Simulation summary

| Compound | Space group | Theory | Mn²⁺ photoluminescence (PL) energy [eV] |
|---|---|---|---|
| ZnBeSi2N4 | I-4 | a hybrid's calculation of manganese's light (HSE06 ΔSCF on r2SCAN+U's structure, scaled to measurement) | 1.944 |
| Mg4Se3S | R3m | a hybrid's calculation of manganese's light (HSE06 ΔSCF on r2SCAN+U's structure, scaled to measurement) | 2.22 |
| defect stannite zinc thiogallate | - | a hybrid's calculation of manganese's light (HSE06 ΔSCF on r2SCAN+U's structure, scaled to measurement) | 1.95 |
| Ba2SrMgTa2O9 | P-3m1 | a hybrid's calculation of manganese's light (HSE06 ΔSCF on r2SCAN+U's structure, scaled to measurement) | 1.69 |
| LiMg2ZnInO5 | Cm | a hybrid's calculation of manganese's light (HSE06 ΔSCF on r2SCAN+U's structure, scaled to measurement) | 1.75 |
| CaAl2Se2S2 | Cccm | a hybrid's calculation of manganese's light (HSE06 ΔSCF on r2SCAN+U's structure, scaled to measurement) | 2.155 |
| brucite magnesium dihydroxide | P-3m1 | a hybrid's calculation of manganese's light (HSE06 ΔSCF on r2SCAN+U's structure, scaled to measurement) | 1.58 |
| NaCaAlF6 | P-31c | a hybrid's calculation of manganese's light (HSE06 ΔSCF on r2SCAN+U's structure, scaled to measurement) | 2.486 |